First-principles data

CuTi2Te4 [C2/m] | r²SCAN | V/N: 24.2 Å³/atom
Zn2GeO4 [R-3], -1% uniaxial strain along [0001] | PET-OMAD-S+D3(BJ) (machine-learned potential) | V/N: 13.1 Å³/atom [experiment: unstrained Zn2GeO4 (R-3): volume = 13.41 Å³/atom (diffraction)]
Ta4CN3 [#25] | r²SCAN | V/N: 10.9 Å³/atom
NaLaHgBr6 [#149], under an applied pressure of 1 GPa | LAK | V/N: 32.5 Å³/atom
MgPt2Zn3Si2 [P3m1] | r²SCAN | V/N: 15.4 Å³/atom
Gd3RhZn2 [#123] | PET-OMat-S (machine-learned potential) | V/N: 22.7 Å³/atom
V4N5 [I4/m] | r²SCAN | V/N: 9.0 Å³/atom
NaAgHgGeSSe3 [#1], -1% biaxial strain parallel to (010) | PET-OMat-S (machine-learned potential) | V/N: 27.4 Å³/atom
K4AgAt3 [Cmmm] | r2SCAN+rVV10 | V/N: 45.0 Å³/atom
ZrNb2 [#63] | PET-MAD-S 1.6 (machine-learned potential) | V/N: 19.9 Å³/atom
V3FePt6 [#11] | r²SCAN | V/N: 14.4 Å³/atom
oxonium hydrogen sulfate ((H3O)HSO4) [#14] | r2SCAN+rVV10 | V/N: 9.2 Å³/atom [experiment: volume = 9.63 Å³/atom (160 K, diffraction)]
In3Al2P2As3 [#44] | MS0 | V/N: 25.2 Å³/atom
YMn6Sn4Ge2 [P6/mmm] | r²SCAN | V/N: 17.9 Å³/atom
Ba8Sr7TcO2(O2)15 [#1] | r²SCAN | V/N: 15.8 Å³/atom
Sr4SnSiO8 [#22] | mBEEF | V/N: 16.8 Å³/atom